Computed values

| Compound | Space group | System | Theory | Volume [Å³ per atom] | lab value |
|---|---|---|---|---|---|
| BiAgCs₂Cl₆ | P-3m1 | - | r2SCAN+rVV10 | 30.5 | BiAgCs2Cl6 (Fm-3m): volume 31.43 Å³/atom (293 K, diffraction) |
| K2Se3 | Cmc21 | - | r2SCAN+rVV10 | 29.9 | volume 30.89 Å³/atom (diffraction) |
| GaInN₂ | R3m | +1.2% uniaxial strain along [0001] | PET-OMat-S (machine-learned potential) | 14.0 | - |
| MoTi | Cmmm | - | PET-OMAD-S (machine-learned potential) | 15.4 | - |
| MoTi₂CN₂ | I4/mmm | - | PET-MAD-S 1.6 (machine-learned potential) | 9.8 | - |
| α-MgH₂ | - | - | PET-OMAD-S (machine-learned potential) | 10.0 | volume 10.27 Å³/atom (diffraction) |
| Nb₂TaTi | P4mm | - | AM05 | 17.3 | - |
| CrV | Pm-3m | 1 + 1 superlattice | SCAN | 12.0 | - |
| MgAc₂S₄ | Fddd | - | r2SCAN | 30.1 | - |
| ZrLi₂N₂ | P-3m1 | -1.6% biaxial strain in the (0001) plane | PBEsol | 9.7 | - |
| Ba3Zn2Ga3Si | P-6m2 | - | r2SCAN | 28.0 | - |
| Ti₄ON₃ | R-3m | - | r2SCAN | 9.6 | - |
| LiInO | P4/mmm | at 7.5 GPa | PW91 | 12.6 | - |
| Ti₃LuH₈ | Pm-3m | - | PBEsol | 7.7 | - |
| YSeF | Cmcm | - | r2SCAN+D4 | 20.7 | YSeF (Pnma): volume 21.28 Å³/atom (diffraction) |
| ThCaF₆ | Cmmm | - | r2SCAN | 12.7 | - |